DFT results

| Compound | Space group | System | Method | Remark | Result | measured |
|---|---|---|---|---|---|---|
| BaZn3V2O8(OH)2 | R-3m | - | DFT (r2SCAN) | - | energy above hull 0.0 meV/atom; cohesive energy 4.90 eV/atom; density 4.65 g/cm³ | - |
| LaYPTe | R3m | - | r2SCAN+rVV10 | - | states at the Fermi level per eV per atom of its element (La 5d) 0.89; states at the Fermi level per eV per atom of its element (La 4f) 0.092; states at the Fermi level per eV per atom of its element (Y 4d) 0.99; states at the Fermi level per eV per atom of its element (P 3p) 0.061; states at the Fermi level per eV per atom of its element (Te 5s) 0.004; states at the Fermi level per eV per atom of its element (Te 5p) 0.058 | - |
| Cmcm Ca₃VN₃(010) with a Fm3̄m Au(111) overlayer | - | - | r2SCAN+rVV10 | - | shortest distance across 3.05 Å; interface dipole 2.88 eV | - |
| CaSc2Te4 | P2/m | - | hybrid DFT (HSE06) | - | calculated least direct gap 0.85 eV | - |
| Na₂WTe₄O₁₂ | C2/c | - | DFT (r2SCAN) | - | elastic constant (C46) -9.2 GPa | - |
| YFeAl₂ | Cmcm | - | hybrid DFT (HSE06) | doubtful: the run may have ended in a false, metastable or unconverged electronic or spin state | lowest optical phonon at the zone centre (negative if imaginary) -282.4 cm⁻¹ | - |
| SrZnAsF | P4/nmm | (101) surface, terminated by As over ZnF, from the bulk band edges | hybrid DFT (HSE06) | - | surface ionization energy 4.69 eV | - |
| Zn₂Ga₂Al₃ | C2/m | (100) surface, 22.8 Å thick layer | DFT-PBEsol | - | density of states within about 0.2 eV of the Fermi level 0.370 states/eV per atom | - |
| ZnMoO₄·H₂O | C2/c | - | DFT (r2SCAN) | - | electron mass (along b) 1.5 m_e; electron mass (at 11° from the normal to the ab plane) 1.6 m_e; electron mass (at 11° from a) 1.8 m_e | - |
| Mn3Pt5 | Cmmm | u: 8.0, j: 1.3, double counting: fixed, bands: r2scan, kelvin: 600, wavelength: 5000 | r2SCAN+DMFT at 600 K with U = 8 eV, J = 1.3 eV and a fixed double counting | - | paramagnet's gap in DMFT's optics 0.0 eV; reflectance at 5000 nm by DMFT 90 %; absorption coefficient at 5000 nm by DMFT 41.4 per μm; weight of the conductivity under 0.5 eV by DMFT, as a share of the bands' 59 %; solar absorptance of a metal's flat surface by DMFT 35 %; daylight transmittance of a metal's 10 nm film by DMFT 16 % | - |
| K₄Fe(P₃O₉)₂·4H₂O | P1̄ | - | r2SCAN+U | - | bulk modulus 29 GPa | - |
| C₂H₆N₃O₄PS | Cc | - | r2SCAN+rVV10 | - | electron density of states mass 6.3 m_e; effective density of conduction states at 300 K 4e+20 per cm³; distance to the next conduction band 0.17 eV; hole mass 12 m_e; hole density of states mass 13 m_e; effective density of valence states at 300 K 1.2e+21 per cm³ | - |
| Ba₂YCu₅S₆ | C2/m | - | DFT (r2SCAN) | - | bulk over shear modulus 1.86; longitudinal sound speed 4.54 km/s; transverse sound speed 2.55 km/s; mean sound speed 2.83 km/s; Debye temperature 310 K; minimum lattice thermal conductivity 0.72 W/(m K) | - |
| MgIrCuZn | F4̄3m | - | DFT (r2SCAN) | - | reflectance (450 nm) 53 %; reflectance (550 nm) 64 %; reflectance (633 nm) 66 %; reflectance (650 nm) 66 % | - |
| Nb₂CoIrSi₂ | P4̄m2 | periodic 1/1 multilayer | MS2 | - | calculated band gap 0.54 eV | - |
| C9H7BrN2O4 | P21 | - | r2SCAN+rVV10 | - | distance to the next valence band 0.29 eV | - |
| TlCdBr₃ | Pnma | - | DFT (r2SCAN) | - | volume 30.6 Å³/atom | volume 29.86 Å³/atom (diffraction) |
| BeHgZnTe₃ | Imm2 | (010) surface, 6.4 Å thick layer | MS1 | - | surface electron affinity 3.76 eV | - |
| Pm-3m Cu3Au(100) on P2/c GdTaO4(001) | - | - | r2SCAN+rVV10 | this method failed a lab check: work of separation | work of separation 1.12 J/m² | - |
| V₅Cr₄Au | P4/mmm | - | DFT (r2SCAN) | - | volume 13.4 Å³/atom | - |
| chalcopyrite-type zinc tin antimonide | - | temperature: 600 K | r2SCAN+rVV10 | - | lattice thermal conductivity (a) 5.4 W/(m K); lattice thermal conductivity (b) 5.4 W/(m K); lattice thermal conductivity (c) 5.0 W/(m K) | - |
| SrRuTaO₆ | P312 | - | DFT (r2SCAN) | - | volume 14.1 Å³/atom | - |
| gallium(III) arsenide (GaAs) | - | carbon–carbon complex (C_As–C_As) | hybrid DFT (HSE06) | - | net spin moment (charge -2) 0 μB | - |
| KCd₄As₃ | R3̄m | - | r2SCAN+rVV10 | - | electrons per atom (filled shells, As 4p) 4.6; band centre from the Fermi level (filled shells, As 4p) -2.44 eV | - |